ClINbS2 (#8) | HSE | calculated VBM–CBM gap 1.05 eV
Br2ClIZn (#15) | r²SCAN | clamped-ion dielectric permittivity ε(∞) 3.93
Rb13S2 (R-3) | r²SCAN | ρ_calc 1.57 g/cm³ | atomisation energy per atom 1.47 eV/atom | Fermi-level density of states 0.634 per eV per atom
C3Ge2Si (#36) | r2SCAN, of the electrons alone | refr. index 2.697 | birefringence Δn 0.051
Ag3Au2Cd (P-62m) | r²SCAN | enthalpy of formation -0.11 eV/atom
MgSiF6 (R-3) | r²SCAN | ρ_calc 3.08 g/cm³ | energy above the lowest-energy combination of other phases -60 meV/atom | atomisation energy per atom 5.07 eV/atom
AlN4Sc3 (#44) | GGA-PBEsol | K0 175 GPa
F2O4Sr2W (#2) | r²SCAN | enthalpy of formation -3.31 eV/atom
L12 Pd3Pt (Pm-3m) | PET-OMAD-S (machine-learned potential) | average volume per atom 14.6 Å³/atom
Fe4Li3N6Sr3 (#1) | GGA-PBE | net magnetization 0.02 Bohr magnetons per atom
AgAu (#156) | GGA-PBEsol | c-axis resistivity–mean free path product 11.70 10⁻¹⁶ Ω m²
Ba4SnW2O12 (R-3m) | GGA-PBEsol (remark: without LO-TO splitting) | highest phonon wavenumber at q = 0 (without LO–TO splitting) 850 cm-1
alpha-O8P2Sr3 | r²SCAN | cell length a 5.393 Å | c-axis lattice parameter 19.82 Å; vs experimental value: a = 5.378, c = 19.754 Å (diffraction)
B2SZr2 (#194) | r2SCAN+rVV10 | ρ_calc 6.00 g/cm³ | energy above the lowest-energy combination of other phases 29 meV/atom | atomisation energy per atom 6.91 eV/atom | Fermi-level density of states 0.13 per eV per atom
B2Ca3H9Sb (#4), gap: HSE06, wavelength: 589, thickness: 500 | r2SCAN with independent particles and HSE06's gap, where absorption reaches 1 per μm | photon energy at which the absorption coefficient reaches 1 μm⁻¹ 2.74 eV
CaGaMg2N3 (#194) | r²SCAN (remark: without LO-TO splitting) | highest phonon wavenumber at q = 0 (without LO–TO splitting) 625 cm-1
CaO4Zn3 (#215) | PBEsol on HSE06 bands with spin–orbit coupling | μn (directional avg., T = 300 K) 181.8 cm² V⁻¹ s⁻¹
Pt2Al3 (P-3m1) | r²SCAN | c-axis resistivity–mean free path product 28.37 10⁻¹⁶ Ω m²
Hg2LaLu (#225) | GGA-PBE | ρ_calc 10.79 g/cm³ | energy above the lowest-energy combination of other phases 22 meV/atom | atomisation energy per atom 2.65 eV/atom | Fermi-level density of states 0.93 per eV per atom
C2FeLa (#38) | r²SCAN | enthalpy of formation -0.21 eV/atom
Nb3I7 (P-1) | HSE | calculated VBM–CBM gap 0.83 eV
IrRh4Sc (#12) | r²SCAN | solar-weighted absorptance of a planar surface 26 % | plasmonic FOM (−Re ε/Im ε) at 633 nm 0.58 | power reflection coefficient at 633 nm 73 % | daylight transmittance at a film thickness of 10 nm 13 % | ΔR between polarizations at 633 nm 7 points | mean imaginary relative permittivity ε″ due to interband transitions in the 800–2500 nm range 95.3
AuGaO2 (#194) | r2SCAN+rVV10 | ρ_calc 10.42 g/cm³ | energy above the lowest-energy combination of other phases 3 meV/atom | atomisation energy per atom 4.51 eV/atom
KCuZnHfSe4 (Ama2) | r2SCAN+rVV10 | hole effective mass in the heaviest direction 3.53 m0 | separation ΔE between the top valence band and the next lower band at the hole band edge 0.73 eV | smallest vertical gap to the next band up among states near the conduction band edge 0.11 eV | smallest separation ΔE_min to the next band for near-edge hole states 0.61 eV